Simulation summary

Compound, Space group, Theory, Magnetization M [μB/atom], experimental value
tetragonal Pd4PtSbP, P4/mmm, r2SCAN, 0.00, -
Au2Se, Pn-3m, r2SCAN, 0.00, -
Zr2Sn2Se5S, Pmn21, HSE06+D3, 0.00, -
orthorhombic Sr2CeO4, Pbam, r2SCAN, 0.00, -
orthorhombic NaTiF3, Fddd, r2SCAN+U, 0.00, -
trigonal Pd3Tl3S2, P-3m1, r2SCAN, 0.00, -
L21 Co2MnSi, -, r2SCAN, 1.25, "saturation moment per atom 1.268 μB (L2_1 full Heusler, 4 K, neutron diffraction)"
SrCO3, R3m, r2SCAN, 0.00, -
cubic MgPd4In3, Im-3m, PBEsol, 0.00, -
rhombohedral MnW2O7, R-3, r2SCAN+U, 0.00, -
ZrCoAs, F-43m, PBE, 0.00, -
hexagonal VO, P63/mmc, HSE06, 0.00, -